Computed values

Crystal; Symmetry; measured; Theory; Result
Cu₃Si; Imm2; -; DFT (r2SCAN); "interband ε2 (0.5 eV) 16; interband ε2 (0.75 eV) 18; interband ε2 (1 eV) 29; interband ε2 (1.25 eV) 22; interband ε2 (1.5 eV) 21; interband ε2 (2 eV) 22"
Sr₂CoTiO₆; Fm3̄m; -; r2SCAN+U; formation energy -2.66 eV per atom
Ge₇C; Pm; -; DFT (LDA); lowest optical phonon at the zone centre (negative if imaginary) 53.70 cm⁻¹
Ta₅W₄Zn; P4/mmm; -; DFT (r2SCAN); "unscreened plasma energy of free electrons 4.98 eV; least unscreened plasma energy over polarisations 2.83 eV; lowest plasmon 23.04 eV; plasmonic quality −ε1/ε2 at 633 nm 0.01; sunlight absorbed by an opaque piece 39 %; daylight through a 10 nm film 20 %"
Ti₂O₃; I4₁/amd; Ti2O3 (R-3c): volume = 10.53 Å³/atom (diffraction); r2SCAN+U; volume 10.8 Å³ per atom
Pd₃PtGe; C2/m; -; DFT (r2SCAN); "mean Bader basin volume (Pd) 15.6 Å³; mean Bader basin volume (Pt) 17.3 Å³; mean Bader basin volume (Ge) 11.7 Å³"
SrGeTeO₆; P312; -; r2SCAN+rVV10; magnetic moment 0.00 μB per atom
SrSnVF₆; P3̄1c; -; r2SCAN + spin-orbit coupling; "orbital moments (spins along c, V) -0.029 μB; orbital moments (spins along [1 −1 0], V) -0.029 μB"